DFT results

| formula | space group | system | method | result | experiment |
|---|---|---|---|---|---|
| PdCoNiAuIn6 | Pm | - | PBEsol+DMFT | electronic heat capacity coefficient 12.98 mJ/(mol K²) | - |
| RhNi4Cu4 | I4/mmm | (001) surface, 3.5 Å film | PBEsol+DMFT | electronic heat capacity coefficient 180.18 mJ/(mol K²) | - |
| zinc-blende BeSe | F-43m | - | r2SCAN, harmonic, at constant volume | isochoric heat capacity at 298 K from r2SCAN harmonic lattice dynamics 39.4 J/(mol K) | - |
| SrZrBi2 | R-3m | - | r2SCAN+rVV10 | hull distance 0.0 meV/atom; energy of cohesion 4.02 eV atom⁻¹; N(EF) 0.21 per eV per atom; bare Sommerfeld coefficient 1.96 mJ/(mol K²); mass density 7.82 g/cc; formation energy E_f calculated with spin–orbit coupling (SOC) -0.756 eV atom⁻¹ | - |
| Nb3Pd2Cu | P4/mmm | - | DFT-r2SCAN | hull distance 62 meV/atom; energy of cohesion 5.41 eV atom⁻¹; N(EF) 0.66 per eV per atom; bare Sommerfeld coefficient 9.30 mJ/(mol K²); mass density 9.82 g/cc | - |
| Co4PtMn3 | R3m | - | PBEsol+DMFT | electronic heat capacity coefficient 84.96 mJ/(mol K²) | - |
| K3SrF5 | P2_1/m | - | PET-MAD, harmonic, at constant volume, on a structure that the potential relaxed and DFT didn't | harmonic heat capacity at 298 K by a learned potential 208.8 J/(mol K) | - |
| SrYPt4 | F-43m | - | DFT-r2SCAN | hull distance 60 meV/atom; energy of cohesion 5.79 eV atom⁻¹; N(EF) 0.73 per eV per atom; bare Sommerfeld coefficient 10.32 mJ/(mol K²); mass density 13.77 g/cc; formation energy E_f calculated with spin–orbit coupling (SOC) -0.997 eV atom⁻¹ | - |
| Ba2SrCa7 | Cmmm | - | DFT-r2SCAN | hull distance 78 meV/atom; energy of cohesion 1.97 eV atom⁻¹; N(EF) 0.74 per eV per atom; bare Sommerfeld coefficient 17.4 mJ/(mol K²); mass density 2.15 g/cc | - |
| LaYCu2Ge2 | P-3m1 | - | DFT-r2SCAN | hull distance 0.0 meV/atom; energy of cohesion 4.69 eV atom⁻¹; N(EF) 0.25 per eV per atom; bare Sommerfeld coefficient 3.48 mJ/(mol K²); mass density 6.75 g/cc | - |
| Ti3NbFe | C2/m | - | DFT-r2SCAN | hull distance 66 meV/atom; energy of cohesion 5.06 eV atom⁻¹; N(EF) 1.04 per eV per atom; bare Sommerfeld coefficient 12.20 mJ/(mol K²); mass density 6.18 g/cc | - |
| FePt8Ga2 | C2/m | - | DFT-r2SCAN | hull distance 87 meV/atom; energy of cohesion 5.42 eV atom⁻¹; N(EF) 0.72 per eV per atom; bare Sommerfeld coefficient 18.6 mJ/(mol K²); mass density 17.75 g/cc; formation energy E_f calculated with spin–orbit coupling (SOC) -0.327 eV atom⁻¹ | - |
| Ni5CuGe3 | P6_3/mcm | - | DFT-r2SCAN | hull distance 42 meV/atom; energy of cohesion 4.51 eV atom⁻¹; N(EF) 0.44 per eV per atom; bare Sommerfeld coefficient 9.27 mJ/(mol K²); mass density 9.08 g/cc | - |
| MgGeO3 ilmenite | - | - | PET-OMAD-S (machine-learned potential) | average linear thermal expansion coefficient at 300 K 7.323 ppm/°C; in-plane (⊥ c) coefficient of linear thermal expansion at 300 K 7.522 ppm/°C; c-axis coefficient of thermal expansion (CTE) at 300 K 6.927 ppm/°C; Grüneisen constant γ at 300 K 1.231; Cp(300 K) 90.75 J/(mol K); standard entropy at 298.15 K 72.25 J/(mol K) | linear thermal expansion coefficient 7.77 10⁻⁶/K (333 K, X-ray powder diffraction), linear thermal expansion coefficient 6.84 10⁻⁶/K (in the basal plane, 315 K, X-ray powder diffraction); MgGeO3 (phase not stated): standard entropy 70.5 J/(mol K) (298 K) |
| HfSnSe4 | C2/m | - | r2SCAN+rVV10 | hull distance 60 meV/atom; energy of cohesion 4.43 eV atom⁻¹; N(EF) 0.12 per eV per atom; bare Sommerfeld coefficient 1.68 mJ/(mol K²); mass density 6.45 g/cc; formation energy E_f calculated with spin–orbit coupling (SOC) -0.933 eV atom⁻¹ | - |
| ScC | Pnma | - | r2SCAN with the coupling to phonons | γ (r2SCAN) 1.75 mJ/(mol K²) | ScC (Fm-3m): Sommerfeld coefficient 6 mJ/(mol K²) (low-temperature specific heat) |